trigonal Ir₂Ga₂Sn (No. 164)
functional: r²SCAN
cell volume per atom: 17.2 Å^3/atom

tetragonal SiSn (No. 119)
functional: GGA-PBEsol
cell volume per atom: 21.0 Å^3/atom

ilmenite nickel titanium trioxide (No. 148)
functional: r2SCAN+rVV10
remark: not the ground state
cell volume per atom: 9.9 Å^3/atom
observed: volume = 10.11 Å³/atom (diffraction)

monoclinic Na₂Li₃IrO₆ (No. 12)
functional: r²SCAN
cell volume per atom: 10.2 Å^3/atom

tetragonal Ba₂GeTe₂F₂ (No. 115)
functional: PET-MAD-S 1.6 (machine-learned potential)
cell volume per atom: 29.1 Å^3/atom

trigonal AlSiCN (No. 156)
functional: vdW-DF-cx
cell volume per atom: 10.6 Å^3/atom

alpha-stannous sulfide (No. 62), +1% (100) biaxial strain
functional: PET-OMAD-S (machine-learned potential)
remark: doubtful: it relaxed to a cell whose proportions differ from the given one's by over 8%
cell volume per atom: 23.5 Å^3/atom
observed: unstrained SnS (Pnma): volume = 24.31 Å³/atom (diffraction)

tetragonal CaAg₂Ge₂ (No. 139)
functional: PET-OMAD-S (machine-learned potential)
cell volume per atom: 19.8 Å^3/atom
observed: volume = 20.49 Å³/atom (diffraction)

tetragonal Cs₂TlHCl₆ (No. 107)
functional: r2SCAN+rVV10
cell volume per atom: 28.9 Å^3/atom

cubic W₃Mo (No. 223)
functional: GGA-PBEsol
cell volume per atom: 15.9 Å^3/atom

cubic W₃Ni₂CP (No. 227)
functional: r²SCAN
cell volume per atom: 11.8 Å^3/atom

CuAuZnSiSe4 (I-4)
functional: HSE06
cell volume per atom: 22.8 Å^3/atom

monoclinic RbSrRhO₃ (No. 12)
functional: r²SCAN
cell volume per atom: 17.0 Å^3/atom

YZrCu4Si4 (P4/mmm)
functional: r²SCAN
cell volume per atom: 14.9 Å^3/atom

cubic Fe₄Co₄Al₅Si₃ (No. 215)
functional: r²SCAN
cell volume per atom: 10.8 Å^3/atom

tetragonal SrCa₃Ag₂Pd₂ (No. 115)
functional: MACE-MPA-0 (machine-learned potential)
cell volume per atom: 24.8 Å^3/atom

hexagonal ScTaPt₄Ga₂ (No. 187)
functional: HSE06
cell volume per atom: 16.6 Å^3/atom

Pb5Te4S (R-3m)
functional: r2SCAN+rVV10
cell volume per atom: 32.4 Å^3/atom

Pb8Zn(BO3)6 (R-3)
functional: r²SCAN
cell volume per atom: 14.7 Å^3/atom

tetragonal Li₂MnSnSe₄ (No. 82)
functional: r²SCAN
cell volume per atom: 25.5 Å^3/atom

La4FeRu3As4O4 (P-42m)
functional: r²SCAN
cell volume per atom: 18.2 Å^3/atom

rhombohedral LuInSe₂ (No. 160), +0.5% (0001) biaxial strain
functional: HSE06
cell volume per atom: 28.1 Å^3/atom

Li4Pt2CdZn (P-4m2)
functional: r²SCAN
cell volume per atom: 14.7 Å^3/atom

tetragonal TiTaGe (No. 139)
functional: GGA-PBEsol
cell volume per atom: 16.7 Å^3/atom

triclinic InAu₂AsS₄ (No. 1), under 6 GPa
functional: PET-OMat-S (machine-learned potential)
cell volume per atom: 20.5 Å^3/atom

trigonal MgZn₃SeTe₃ (No. 156)
functional: PET-MAD-S 1.6 (machine-learned potential)
cell volume per atom: 28.3 Å^3/atom

tetragonal VNi₂ (No. 139)
functional: PET-OMat-S (machine-learned potential)
cell volume per atom: 11.6 Å^3/atom
observed: VNi2 (Immm): volume = 11.57 Å³/atom (diffraction)

monoclinic Ba₃CuSb₂O₉ (No. 9)
functional: r2SCAN+U
cell volume per atom: 14.1 Å^3/atom

orthorhombic Na₂CuAs (No. 63)
functional: LDA
cell volume per atom: 19.5 Å^3/atom

orthorhombic Li₂Tl₂GeTe₄ (No. 72)
functional: r2SCAN+rVV10
cell volume per atom: 30.9 Å^3/atom

orthorhombic Zr₂TiN (No. 71)
functional: r²SCAN
cell volume per atom: 16.9 Å^3/atom

tetragonal La₄Sb₂Te (No. 122)
functional: r2SCAN+rVV10
cell volume per atom: 32.1 Å^3/atom